How well do first-principles methods describe Ruddlesden-Popper Sr2IrO4?

Bulk modulus. Experiment gives 162 GPa (20 K, synchrotron powder XRD in a diamond anvil cell with helium). Calculations give 148 GPa with r2SCAN+rVV10 and 142 GPa with DFT-r2SCAN.

Lattice thermal conductivity at 300 K. Measurements give 2 W/(m K) (thermal conductivity, polycrystal, 295 K, PPMS thermal transport option). Calculations give 3.2 W/(m K) with DFT-r2SCAN.

Highest zone-center phonon (calculated without LO-TO splitting). In the lab it is 693 cm⁻¹ (layered perovskite (Ruddlesden-Popper n=1), single crystal, 50 K, Raman scattering). Calculations give 702 cm⁻¹ with DFT-r2SCAN.

Volume. In the lab it is 13.89 Å³/atom (diffraction). Calculations give 13.73 Å³/atom with r2SCAN+rVV10 and 13.88 Å³/atom with DFT-r2SCAN.